Calculations on WC-type NbN (ε_[11-20] = -2%, uniaxial) with DFT-PBEsol yield a unit cell dimension c of 2.864 Å, a mass density of 8.425 g/cc, an avg. NN distance rNN of 2.204 Å, a shortest Nb–X distance (X in the first shell) of 2.204 Å, a d_max from Nb to its first coordination shell of 2.222 Å and a mean ε_trans of 0.450 %. Measurements on unstrained NbN (NaCl type, Fm-3m) find a density of 8.4 g/cm³. Measurements on unstrained NbN (P-6m2) find a = 2.94, c = 2.79 Å (diffraction).

Calculations on a Sr_Rb center in RbO3Cl (R3m) (Sr doping level: 25%) with DFT-PBE (remark: doubtful) yield a unit cell dimension c of 9.728 Å and a change in average atomic volume of -4.233 %.

With DFT-r2SCAN, we obtain for hexagonal diamond Si (P63/mmc) (+3% biaxial strain in the (10-10) plane) a unit cell dimension c of 6.526 Å, a mass density of 2.212 g/cc, an avg. NN distance rNN of 2.361 Å, a shortest Si–X distance (X in the first shell) of 2.361 Å, a d_max from Si to its first coordination shell of 2.429 Å and a perpendicular strain ε⊥ along the (10-10) normal of -1.198 %. Measurements on unstrained Si (Si(IV), hexagonal hP4, P63/mmc) find a = 3.8, c = 6.28 Å (293 K, metastable phase). Measurements on unstrained Si (diamond, Fd-3m) find a density of 2.3296 g/cm³ (298 K, X-ray density).

With DFT-r2SCAN, we obtain for Au2AgSn (P-6m2) (remark: doubtful) a unit cell dimension c of 5.547 Å.